Simulation summary

[DFT (r2SCAN)] AgMgVO4 in R-3, #148: cell volume per atom = 13.7 Å³/atom
[r²SCAN+rVV10] K2CuNbSe4 in Fddd, #70: cell volume per atom = 28.4 Å³/atom
[optB86b-vdW] W2O5Cl2 in C2/m: cell volume per atom = 17.9 Å³/atom
[HSEsol] CsRbPb2I6 in Fm-3m, #225: cell volume per atom = 49.0 Å³/atom
[r²SCAN+D4] TeCl in Cm, #8: cell volume per atom = 31.0 Å³/atom
[DFT (r2SCAN)] U3Ir2Si4 in C2/m, #12: cell volume per atom = 18.9 Å³/atom
[MACE-MPA-0 (machine-learned potential)] quartz-type germania: cell volume per atom = 14.4 Å³/atom; vs lab value: volume 13.54 Å³/atom (298 K, diffraction)
[DFT (r2SCAN)] EuPSO7 in P1: cell volume per atom = 14.9 Å³/atom